First-principles data

tetragonal PdRh₂Hf₃ in #123 was studied in r2SCAN, where its mean Bader basin volume (Hf) equals 13.6 Å³, its mean Bader basin volume (Rh) equals 21.3 Å³ and its mean Bader basin volume (Pd) equals 21.6 Å³.
Within rev-vdW-DF2, 1T-platinum disulfide in #164 is found to have a volume of 18 Å³ per atom. Experimentally, PtS2 (P-3m1) has a volume of 18.26 Å³/atom (diffraction).
P63/mmc Sr(0001) on Fm-3m MgO(100) was studied in r2SCAN+rVV10 with HSE06 band edges (remark: this method failed a lab check: a barrier's change between two metals on one substrate), where its hole barrier equals 4.69 eV.
Within r2SCAN+rVV10, TiCl4 in P21/c is found to have an isochoric specific heat at 298 K of 0.590 J/(g K).
peretaite (CaSb₄O₄(SO₄)₂(OH)₂·2H₂O) was studied in r2SCAN + spin-orbit coupling, where its valence spin splitting equals 0.00 meV, its valence spin splitting coefficient α equals 0.00 eV Å, its conduction spin splitting equals 0.00 meV and its conduction spin splitting coefficient α equals 0.00 eV Å.
Zr4SnSb7 in Pm was studied in r2SCAN, where its bulk modulus equals 91 GPa.
Within r2SCAN, orthorhombic AlLa in #63 is found to have a formation energy of -0.5 eV per atom.
Within HSE06, monoclinic Si₂GeC in #8 is found to have a volume of 13 Å³ per atom.
YNiAs2 in P4/nmm was studied in r2SCAN, where its interband ε2 (3 eV) equals 11 and its interband ε2 (5 eV) equals 7.2.
Within r2SCAN with HSE06 band edges, S vacancy in La3CuO2S3 in Pnma (site 4c at 0.28 0.25 0.71, in the growth that favours it most) is found to have a formation energy with Fermi level at valence band top (charge +2) of -0.03 eV.
Interstitial aluminum in monoclinic Al₇BN₈ in #8 (under the most favorable growth conditions for the defect) was studied in r2SCAN with HSE06 band edges, where its formation energy with Fermi level at valence band top (charge +3) equals -4.93 eV, its formation energy with Fermi level at valence band top (charge +2) equals -2.84 eV, its formation energy with Fermi level at valence band top (charge +1) equals 0.72 eV and its formation energy with Fermi level at valence band top (charge 0) equals 4.97 eV.
Within LDA, rhombohedral CaSrO₂ in #166 (remark: doubtful: it includes the strain energy of another functional's geometry) is found to have a formation energy of -3.2 eV per atom.
Within HSE06, triclinic V₃BaO₈ in #2 is found to have a calculated least direct gap of 2.77 eV.
Conduction electrons in hexagonal copper(II) sulfide was studied in r2SCAN + spin-orbit coupling (remark: The undoped crystal's own electrons and holes change the coefficient by 10 μV/K or more up to 10²¹ per cm³ at 300 K, up to 10²¹ at 600 K and up to 10²¹ at 900 K, and the second set's often at heavier doping and lower temperature too. Those values, of which some even have their sign reversed, hang on the overlap, and on giving electrons and holes the same relaxation time. r2SCAN can close a real gap. HSE06 gives these bands no gap), where its Seebeck coefficient at 300 K (doping 1e+18 per cm³) equals 8 μV/K, its Seebeck coefficient at 300 K (doping 1e+19 per cm³) equals 8 μV/K, its Seebeck coefficient at 300 K (doping 1e+20 per cm³) equals 8 μV/K and its Seebeck coefficient at 300 K (doping 1e+21 per cm³) equals 9 μV/K.
orthorhombic Ag₂Y₅Si₂ in #64 was studied in r2SCAN, where its colour CIELAB (L*) equals 73, its colour CIELAB (a*) equals 3, its colour CIELAB (b*) equals 1 and its colour CIELAB (C*) equals 3.
Within r2SCAN, monoclinic PtNi₂Fe₆ in #12 is found to have a formation energy of -0.1 eV per atom.